Computed values

B1 lead sulfide, +2% biaxial strain in the (111) plane | r2SCAN0 | mean atomic volume 26.9 Å³ per atom; vs observed: unstrained PbS (Fm-3m): volume = 26.06 Å³/atom (250 K, diffraction)